First-principles data

r2SCAN+rVV10 predicts that a trigonal TiSe2(0001)/cubic ScPt3(111) stack has a work of separation (WoS) of 1.48 J m-2, a shortest nearest-neighbour distance across the interface of 2.50 Å and a Φ(film) − Φ(substrate) of 0.703 eV.

r²SCAN predicts that tetragonal Ce2CdO2Se2 (P42/nmc, No. 137) (for T = 300 K) has a lattice thermal conductivity κL of 4.2 W/(m·K), a monoisotopic lattice thermal conductivity of 4.3 W/(m·K), a lattice thermal conductivity of a polycrystal with 100 nm grains of 3.1 W/(m·K), a phonon thermal diffusivity Dph of 2.4 mm²/s, an isochoric volumetric heat capacity of 1.75 MJ/(m³ K) and a heat-capacity-weighted relative anharmonic linewidth (% of phonon frequency) of 2.3.

r²SCAN predicts that a neutral interstitial hydrogen atom in tetragonal ordered La4Si0.5Ge2.5 (I-4, No. 82) (28-atom supercell, elemental reference states) has a ΔEf of -0.12 eV.

r2SCAN+U shifted to the HSE06 gap gives KFeHBP2O9 (P-1) a principal index of refraction at λ = 589 nm with vibration direction 42° from c of 1.66, a n (λ = 589 nm, E at 45° to b) of 1.69 and a 589 nm refractive index along an indicatrix axis inclined at 12° to a of 1.71.

r2SCAN+rVV10 predicts that XeF3 (P21/c) has a n(Xe 5p) per atom summed over filled states of 4.0, an occupied Xe 5p band centre relative to the VBM of -3.12 eV, a n(F 2p) per atom summed over filled states of 5.5 and an occupied F 2p band centre relative to the VBM of -2.79 eV.

r²SCAN gives a neutral oxygen vacancy in vanadium(IV) oxide(B) (C2/m, No. 12) a M_tot(with vacancy) − M_tot(pristine) of 2 μ_B.

r2SCAN with HSE06 band edges predicts that a nitrogen self-interstitial in β-NaFeO2-type cadmium germanium nitride (remark: further charges may be stable) has a zero-phonon line for electron capture in charge state +2 of 1.20 eV, an E_rel (e⁻ capture at q = +2) of 0.69 eV and an average vibrational quantum for electron capture by a centre of charge +2 of 145 meV.

r2SCAN + SOC gives orthorhombic FeCoB (Pnma, No. 62) a m_orb(Co) for M ∥ b of 0.046 μ_B and a Co orbital moment for magnetization along the c axis of 0.043 μ_B.

r2SCAN+rVV10 gives SrLa2InO (P4/mmm) a n(In 5p) per atom summed over filled states of 2.6, a band center ε_5p − EF of occupied In states of -1.28 eV, a n(O 2p) per atom summed over filled states of 4.9 and a band center ε_2p − EF of occupied O states of -5.34 eV.

r2SCAN with HSE06 band edges gives a carbon vacancy in 6H-carborundum (2b site (1/3, 2/3, 0.04)) a number of unpaired electrons in the +2 charge state of 0.00, a number of unpaired electrons in the +1 charge state of 1, a number of unpaired electrons in the 0 charge state of 0.00, a number of unpaired electrons in the -1 charge state of 1 and a number of unpaired electrons in the -2 charge state of 0.00.

r2SCAN+U gives orthorhombic CoPdPt2O6 (Cmmm, No. 65) (for T = 300 K) a cutoff frequency for 50% of the phonon heat transport in 100 nm grains of 125 cm⁻¹ and a cutoff frequency for 90% of the phonon heat transport in 100 nm grains of 315 cm⁻¹.

HSE predicts that triclinic C16H12BrN3S (P-1, No. 2) has a calculated smallest valence-to-conduction band separation at the same k-point of 1.65 eV and a calculated band-gap energy (incl. SOC) of 1.60 eV.

r2SCAN + SOC predicts that holes in the valence band of trigonal SrCa2As2 (P-3m1, No. 164) has an absolute Seebeck coefficient S(T = 300 K) at doping level N = 1e+18 cm⁻³ of 524 uV/K, an absolute Seebeck coefficient S(T = 300 K) at doping level N = 1e+19 cm⁻³ of 328 uV/K, an absolute Seebeck coefficient S(T = 300 K) at doping level N = 1e+20 cm⁻³ of 149 uV/K and an absolute Seebeck coefficient S(T = 300 K) at doping level N = 1e+21 cm⁻³ of 56 uV/K.

r2SCAN+rVV10 shifted to the HSE06 gap predicts that AgSeCl4 (C2/c) has a direct absorption edge (α = 10 μm⁻¹) of 1.28 eV and an ideal PCE at 0.5 μm absorber thickness (direct transitions only) of 22.8 %.

HSE predicts that monoclinic CdHg2ZnTeS3 (Cm, No. 8) has a calculated E_gap of 0.51 eV.

GW (G0W0 from HSE06) predicts that w-indium mononitride has a calculated E_gap of 0.90 eV. Experimentally, it has a band gap of 0.7 eV (approximate).

r2SCAN+rVV10 gives Cs3ZnCl5 (I4/mcm) a ∂Eg/∂p of 114 meV/GPa, a calculated hydrostatic deformation potential of the gap (dE_g/dlnV) of -1.89 eV, a calculated V(∂Eg^dir/∂V) of -1.89 eV and a K of 16.6 GPa.

a hybrid's calculation of manganese's light (HSE06 ΔSCF on r2SCAN+U's structure, scaled to measurement) gives petedunnite (CaZnSi2O6) a Mn²⁺ emission energy of 1.82 eV.

HSE06 + SOC predicts that LaIr4B4 (P42/n) has a thermopower S (undoped, a direction, 300 K) of -20 uV/K, a thermopower S (undoped, a direction, 600 K) of -36 uV/K, a thermopower S (undoped, a direction, 900 K) of -42 uV/K, an undoped c-axis Seebeck coefficient at 300 K of 14 uV/K, an undoped c-axis Seebeck coefficient at 600 K of 23 uV/K and an undoped c-axis Seebeck coefficient at 900 K of 33 uV/K.

r²SCAN gives cubic CuTi2Se4 (Fd-3m, No. 227) a Cu 3d partial density of states at the Fermi level per eV per Cu atom of 0.066, a Ti 3d partial density of states at the Fermi level per eV per Ti atom of 1.33 and a Se 4p partial density of states at the Fermi level per eV per Se atom of 0.094.

GGA-PBEsol predicts that trigonal Na6O2S (P-31m, No. 162) (remark: doubtful) has a mean clamped-ion dielectric constant of 3.670 and a long-wavelength index of refraction (isotropic average) of 1.916.

r²SCAN predicts that tetragonal Sc2ZrGa2 (P4/mbm, No. 127) has a logarithmic volume derivative of the magnetic moment of 1.40 and a K of 87.4 GPa.

r²SCAN gives BaCrNiAs2 (I-4m2) an elastic stiffness constant C11 of 130 GPa, an elastic stiffness constant C12 of 27.2 GPa, an elastic stiffness constant C13 of 44.4 GPa, an elastic stiffness constant C33 of 96.2 GPa, an elastic stiffness constant C44 of 38.8 GPa and an elastic stiffness constant C66 of 47.1 GPa.

r²SCAN predicts that orthorhombic LaGa4Al2 (Immm, No. 71) has an E_f of -0.38 eV atom⁻¹.